{"formula": "Hf4NbAl3", "sg": "P4/mmm", "xc": "DFT (r2SCAN)", "mean atomic volume [Å^3/atom]": 19.0}
{"formula": "ZrNbSiC", "sg": "P63mc", "xc": "r2SCAN+SOC", "mean atomic volume [Å^3/atom]": 14.9}
{"formula": "rutile-like CoC4N6", "xc": "DFT (r2SCAN)", "mean atomic volume [Å^3/atom]": 14.3, "measured": "volume = 14.16 Å³/atom (123 K, diffraction)"}
{"formula": "ScBe3As3", "sg": "R-3", "xc": "DFT (r2SCAN)", "mean atomic volume [Å^3/atom]": 16.6}
{"formula": "MgGa5O8", "sg": "F-43m", "xc": "DFT (r2SCAN)", "mean atomic volume [Å^3/atom]": 10.6}
{"formula": "ordered Ba0.5Sr0.5Te", "sg": "R-3m", "xc": "PET-MAD-S 1.6 (machine-learned potential)", "mean atomic volume [Å^3/atom]": 40.5}
{"formula": "ordered Zr3Ga0.5Al0.5", "sg": "P-6m2", "xc": "DFT (r2SCAN)", "mean atomic volume [Å^3/atom]": 20.9}
{"formula": "CrAs", "sg": "Pnma", "case": "no spin", "xc": "DFT (r2SCAN)", "mean atomic volume [Å^3/atom]": 13.9, "measured": "CrAs (Pnma): volume = 15.57 Å³/atom (diffraction)"}
{"formula": "MgZn2Sn2Se5", "sg": "R3m", "xc": "PET-OMat-S (machine-learned potential)", "mean atomic volume [Å^3/atom]": 23.1}
{"formula": "ZrTaNb6", "sg": "Amm2", "xc": "optB86b-vdW", "mean atomic volume [Å^3/atom]": 18.3}
{"formula": "NaMgRhH6", "sg": "F-43m", "xc": "mBEEF", "mean atomic volume [Å^3/atom]": 8.8}
{"formula": "PtTiF7", "sg": "C2", "xc": "r2SCAN+rVV10", "mean atomic volume [Å^3/atom]": 13.4}
{"formula": "Li5Mg2Cu4Ge4", "sg": "F-43m", "xc": "r2SCAN+rVV10", "mean atomic volume [Å^3/atom]": 14.0}
{"formula": "ordered In0.5Ga1.5AsBi", "sg": "Pmm2", "xc": "DFT (r2SCAN)", "mean atomic volume [Å^3/atom]": 28.6}
{"formula": "Ta2Nb2CN", "sg": "P3m1", "case": "biaxially strained by +1% in the (0001) plane", "xc": "DFT (r2SCAN)", "mean atomic volume [Å^3/atom]": 13.9}
{"formula": "BaMn2P2", "sg": "I4/mmm", "xc": "DFT-LDA", "mean atomic volume [Å^3/atom]": 17.2, "measured": "volume = 21.29 Å³/atom (diffraction)"}
{"formula": "NaMoCl6", "sg": "P42/m", "xc": "r2SCAN+U+rVV10", "mean atomic volume [Å^3/atom]": 25.2}
{"formula": "KTi2Br7", "sg": "P21/m", "xc": "r2SCAN+U+rVV10", "mean atomic volume [Å^3/atom]": 29.7}
{"formula": "M'-type YTaO4", "xc": "r2SCAN0", "mean atomic volume [Å^3/atom]": 12.1, "measured": "volume = 12.25 Å³/atom (diffraction)"}
{"formula": "LuCoO2", "sg": "R-3m", "xc": "r2SCAN+U", "mean atomic volume [Å^3/atom]": 14.7}
{"formula": "Mg2Fe3O8", "sg": "C2/m", "xc": "r2SCAN+U", "mean atomic volume [Å^3/atom]": 10.5}
{"formula": "chalcopyrite MgSiAs2", "xc": "DFT-LDA", "mean atomic volume [Å^3/atom]": 23.2}
{"formula": "Rb3NbSe3Te", "sg": "Cmc21", "xc": "DFT (PBEsol)", "mean atomic volume [Å^3/atom]": 36.5}
{"formula": "La3Rh2ZnGa2", "sg": "Imm2", "xc": "DFT (PBEsol)", "mean atomic volume [Å^3/atom]": 22.2}
{"formula": "LuTi2B6", "sg": "R-3m", "xc": "DFT (r2SCAN)", "mean atomic volume [Å^3/atom]": 9.3}
{"formula": "Ir5Zn2GeB2", "sg": "P4/mbm", "xc": "DFT (r2SCAN)", "mean atomic volume [Å^3/atom]": 12.7}
{"formula": "La2Hf3NTe2", "sg": "I4/mmm", "xc": "DFT (r2SCAN)", "mean atomic volume [Å^3/atom]": 24.9}
{"formula": "Cu3Au-type HfPt3", "case": "biaxially strained by -0.75% in the (001) plane", "xc": "DFT-LDA", "mean atomic volume [Å^3/atom]": 15.3, "measured": "unstrained HfPt3 (P63/mmc): volume = 15.83 Å³/atom (diffraction)"}
{"formula": "V2MoSi2", "sg": "P4/mbm", "xc": "MACE-MPA-0 (machine-learned potential)", "mean atomic volume [Å^3/atom]": 13.3}
{"formula": "CuO", "sg": "C2/m", "xc": "DFT (r2SCAN)", "mean atomic volume [Å^3/atom]": 9.8, "measured": "CuO (C2/c): volume = 10.13 Å³/atom (diffraction)"}
{"formula": "Y6BiSe4", "sg": "Cmcm", "xc": "DFT (r2SCAN)", "mean atomic volume [Å^3/atom]": 25.8}
{"formula": "ZnO", "sg": "Cmcm", "xc": "DFT (r2SCAN)", "mean atomic volume [Å^3/atom]": 10.4, "measured": "ZnO (P63mc): volume = 11.80 Å³/atom (diffraction)"}